formula & symmetry & system & method & remark & result & measured \\
\hline
Ti$_2$ZnN MAX phase & - & -1.2% uniaxial strain along [1-100] & MACE-MPA-0 (machine-learned potential) & - & lowest zone-center optical phonon frequency (negative if imaginary) 68.68 cm-1 & - \\
CaPbHf2O6 & Imm2 & - & DFT (PBEsol) & doubtful: two programs disagree under PBEsol & lowest zone-center optical phonon frequency (negative if imaginary) -46.74 cm-1 & - \\
Fr$_2$HfF$_6$ & P$\bar{3}$m1 & - & r²SCAN+D3(BJ)-ATM & - & lowest zone-center optical phonon frequency (negative if imaginary) 45.16 cm-1; mean high-frequency relative permittivity 2.338; isotropically averaged refractive index n(λ → ∞) 1.529; Δn (n$_e$ − n$_o$) -0.027 & - \\
Li$_2$ZrO$_3$ & Cmmm & - & SevenNet-0+D3(BJ) (machine-learned potential) & - & lowest zone-center optical phonon frequency (negative if imaginary) 185.6 cm-1 & - \\
PbTiF$_6$ & Fm$\bar{3}$m & - & vdW-DF-cx & - & lowest zone-center optical phonon frequency (negative if imaginary) -69.38 cm-1 & - \\
Ga$_5$Al$_3$P$_8$ & R3m & - & DFT (PBEsol) & - & lowest zone-center optical phonon frequency (negative if imaginary) 41.34 cm-1; mean high-frequency relative permittivity 9.716; mean κ$_{lat}$ (T = 300 K) 46.06 W/mK; phonon thermal conductivity κ$_{ph}$ in the plane normal to c at 300 K 54.26 W/mK; lattice thermal conductivity in the c direction at 300 K 29.66 W/mK; κ$_l$,avg (300 K, no isotope scattering) 48.17 W/mK & - \\
BeHgZn2S4 & R3m & - & hybrid DFT (HSE06) & - & lowest zone-center optical phonon frequency (negative if imaginary) 32.61 cm-1 & - \\
Mn$_3$NP & Cmcm & - & DFT (PBEsol) & - & lowest zone-center optical phonon frequency (negative if imaginary) 128.1 cm-1 & - \\
cubic TiC & - & -1% uniaxial strain along [111] & HISS & - & lowest zone-center optical phonon frequency (negative if imaginary) 527.5 cm-1 & - \\
alpha-nitrogen (N) & - & at 1.5 GPa & vdW-DF3-opt1 & doubtful: the result may have an error that comes from the set-up or the analysis & lowest zone-center optical phonon frequency (negative if imaginary) 13.65 cm-1 & - \\
SrGaP & P4/nmm & - & DFT (PBEsol) & - & lowest zone-center optical phonon frequency (negative if imaginary) -53.77 cm-1 & - \\
Pb3Sn2Se2Te3 & R3m & - & DFT (PBEsol) & - & lowest zone-center optical phonon frequency (negative if imaginary) 34.14 cm-1; mean κ$_{lat}$ (T = 300 K) 1.147 W/mK; phonon thermal conductivity κ$_{ph}$ in the plane normal to c at 300 K 1.157 W/mK; lattice thermal conductivity in the c direction at 300 K 1.126 W/mK; κ$_l$,avg (300 K, no isotope scattering) 1.149 W/mK & Pb0.6Sn0.4Te0.6Se0.4 (alloy, Fm-3m): thermal conductivity 0.46 W/(m K) (295 K, less the electrons' part) \\
H$_3$S$_2$ & P1 & at 1.5 GPa & PBEsol+D3 & - & lowest zone-center optical phonon frequency (negative if imaginary) 92.18 cm-1 & - \\
RuAgZnSn & F-43m & on the lattice of RuRhZnSn & hybrid DFT (HSE06) & doubtful: differences from other cells or methods may come from unequal k-meshes, smearings or other settings & lowest zone-center optical phonon frequency (negative if imaginary) 146.5 cm-1 & - \\
Tl$_2$AgBiCl$_6$ & Fm$\bar{3}$m & - & DFT (PBEsol) & - & lowest zone-center optical phonon frequency (negative if imaginary) -70.36 cm-1; mean high-frequency relative permittivity 5.143; isotropically averaged refractive index n(λ → ∞) 2.268; Δn (n$_e$ − n$_o$) 0.000 & - \\
Hg$_2$Zn$_3$S$_2$Te$_3$ & R3m & +4.5% shear strain between [1-100] and [11-20] & PET-OMAD-S (machine-learned potential) & - & lowest zone-center optical phonon frequency (negative if imaginary) 17.15 cm-1 & - \\